Within r²SCAN, monoclinic AgCNS (at 8 GPa) is found to have a volume of 14.7 Å³ per atom. In experiments on AgCNS (C2/c) at ambient pressure, the volume is 17.71 Å³/atom (diffraction).
Y₄NiAu₃ in Pmm2, orthorhombic was studied in r²SCAN, where its volume equals 22.9 Å³ per atom.
Within HSE, Cu₂HgGeTe₂SSe in Cm, monoclinic (uniaxially strained by +2.4% along [001]) is found to have a volume of 25.5 Å³ per atom.
KCr₂Te₄ in P2₁/m, monoclinic was studied in r²SCAN+rVV10, where its volume equals 31.4 Å³ per atom.
Within r²SCAN, Sc₂Ti₂ON₂ in R3̄m, rhombohedral is found to have a volume of 11.7 Å³ per atom.
Within r²SCAN, Ti₂Rh₅Sn in Pbam, orthorhombic is found to have a volume of 14.8 Å³ per atom.
Within PET-MAD-S 1.6 (machine-learned potential), LiPd₄In in F4̄3m, cubic is found to have a volume of 16.9 Å³ per atom.
Lu6BeI12 in R-3 was studied in r²SCAN, where its volume equals 37.2 Å³ per atom.